PBE+D3(BJ) gives an atomically thin sheet of Nb2PdS6 (No. 12) (layer count 2) a calculated Eg of 0.00 eV.

r2SCAN with spin-orbit coupling, self-consistent predicts that ZnMnCaSb2 (No. 164) has a K (self-consistent r2SCAN+SOC) of -0.28 MJ/m³ and a magnetocrystalline anisotropy energy per magnetic site in r2SCAN with self-consistent spin-orbit coupling of -0.230 meV.

PET-MAD corrected by r2SCAN, by classical dynamics predicts that ThRb2F6 (No. 189) (element: F, temperature: 800, vacancies: 0) has an Ea for F diffusion (perfect lattice, DFT-corrected MLIP-MD) of 0.28 eV.

r2SCAN+rVV10 predicts that GeF3 (R-3) has an average volume per atom of 12.9 Å³/atom.

r2SCAN+D4 gives Li3H3O2 (No. 11) a total magnetic moment per atom of 0.00 Bohr magnetons per atom.

HSE06 predicts that a neutral Sn-on-Ti antisite in SnTiBa2O6 (No. 225) (supercell size: 40 atoms) has a calculated maximum gap around the Fermi energy of 4.591 eV and a calculated HOMO-LUMO gap of 4.591 eV.

PBEsol+DMFT at 600 K, paramagnetic gives MnPoBr6 (No. 146) (double counting: following, kelvin: 600) a band gap of the paramagnetic state from DMFT of 2.7 eV, a maximum persistent local magnetic moment along one axis in the paramagnetic state (DMFT) of 4.8 μ_B and a largest equal-time local moment ⟨m_z²⟩^(1/2) from dynamical mean-field theory (DMFT) of 4.86 μ_B.

r2SCAN+rVV10 predicts that GaTlSb2O8 (No. 44) has a mass density of 7.58 g/cm3 and an energy of cohesion of 4.33 eV per atom.

PBEsol predicts that zinc-blende GaP (+1% biaxial strain parallel to (001)) has a mass density of 4.118 g/cm3, an average nearest-neighbour interatomic distance of 2.363 angstrom, a minimum distance from P to its nearest neighbors of 2.363 angstrom, a maximum first-shell P–neighbour separation r_max of 2.363 angstrom and an ε⊥ (normal to the (001) plane) of -0.987 %. Measurements on unstrained GaP (F-43m) find a density of 4.1297 g/cm³ (single crystal, 300 K).

HSE06@PBE predicts that AlGa2P3 (No. 156) has a calculated minimum direct energy gap of 2.839 eV.

r²SCAN gives CuSi2P3 (Cc) a mass density of 3.30 g/cm3, a formation energy with respect to competing phases of -100 meV atom⁻¹ and an energy of cohesion of 4.17 eV per atom.

HSE06 gives DyKS2 (No. 166) (remark: 4f levels left out) a calculated smallest direct band-gap energy Eg,dir of 3.88 eV.

PBE gives Ru2MnV (No. 225) a site magnetic moment (max.) of 3.19 μ_B, a spontaneous magnetization of 0.85 T, an absolute DOS spin polarization at EF of 63 % and an E(lowest non-FM order) − E(FM) of 18 meV per magnetic atom.

r²SCAN predicts that Pt3IrSr4P4 (No. 146) has an average volume per atom of 21.7 Å³/atom.

r²SCAN gives Nb2Sb2S4F (No. 166) a width of the energy window where the principal components of Re ε differ in sign of 0.21 eV, a chroma √(a*² + b*²) of 3, a lightness L* of 69, an a* (redness/greenness) of 2, a CIELAB yellow-blue coordinate b* of 1 and a minimum plasma frequency over polarization directions of 0.59 eV.

PET-OMAD-S (machine-learned potential) predicts that rock-salt ScN (Fm-3m) (at 1.5 GPa) (remark: without LO-TO splitting) has a top zone-centre optical mode of 344 cm-1. As measured, ScN (Fm-3m) has a highest zone-centre phonon of 340.7 cm⁻¹ (film, spectroscopic ellipsometry).

r2SCAN+rVV10 predicts that Cs2P4S11 (No. 1) has an enthalpy of formation of -0.57 eV per atom.

r²SCAN gives face-centered cubic Al (-0.5% biaxial strain parallel to (110)) a density of electronic states g(E) within roughly 0.2 eV on either side of the Fermi level of 0.365 states/eV per atom, an average vF of 14.93 10⁵ m/s, a Drude plasma energy ħω_p averaged over directions of 12.38 eV and a bulk resistivity × MFP, directional mean of 5.302 10⁻¹⁶ Ω m². Experiment gives unstrained Al (Fm-3m) a plasma energy of 15.1 eV (Drude plasma energy) and a product of resistivity and mean free path of 7.6 10⁻¹⁶ Ω m² (single crystal, by Fuchs' model, residual resistivity against thickness).

a fit to the RPA's screening (on r2SCAN's bands) gives BaRaSiSeS3 (No. 62) a range-separation parameter of the model dielectric function of 1.24 Å⁻¹.

PBE gives ordered LiTa0.5Nb0.5O3 (No. 148) a conduction-band effective mass of 0.62 m0.

r²SCAN gives Cr5Ge3 (No. 140) a mass density of 6.74 g/cm3, a formation energy with respect to competing phases of -12 meV atom⁻¹, an energy of cohesion of 3.65 eV per atom and a Fermi-level density of states of 0.62 per eV per atom.

PBEsol gives GaBAs2 (P-4m2) (-3.6% uniaxial strain along [110]) an average volume per atom of 17.6 Å³/atom.

r²SCAN predicts that Hg2Zn2S3O12 (No. 15) has an enthalpy of formation of -1.34 eV per atom.

PBE gives AlBeIr (No. 189) an enthalpy of formation of -0.55 eV per atom.

r²SCAN gives Cu4Cs2ClF11 (No. 5) a site magnetic moment (max.) of 0.97 μ_B, a spontaneous magnetization of 0.00 T and an E(lowest non-FM order) − E(FM) of -45 meV per magnetic atom.

PBEsol, for the best-conducting or the mean polarisation predicts that ZrPtP (P-6m2) (wavelength: 633, thickness: 10) (remark: above a zero of ε1 at 1.48 eV that is too damped to count) has a lowest plasmon energy for the most conductive or the average polarisation of 18.80 eV.

PBE predicts that Cs3VO4 (I-42m) has a mass density of 4.25 g/cm3, a formation energy with respect to competing phases of 19 meV atom⁻¹ and an energy of cohesion of 4.61 eV per atom.

PBEsol predicts that BaAg (Pnma) has a mass density of 6.00 g/cm3 and a Fermi-level density of states of 0.66 per eV per atom. Measurements on it find a density of 5.68 g/cm³ (FeB type, X-ray diffraction).

r2SCAN+rVV10 gives W2ScLuN6 (No. 146) a mass density of 9.52 g/cm3, a formation energy with respect to competing phases of 44 meV atom⁻¹ and an energy of cohesion of 6.62 eV per atom.

r²SCAN gives TiLi8S6 (No. 185) an average volume per atom of 18.2 Å³/atom.

r²SCAN predicts that CaB2S4 (No. 82) has an ε∞ (r2SCAN) of 5.34.

HSE06 gives GaBaSiH (No. 156) a calculated Eg of 1.00 eV.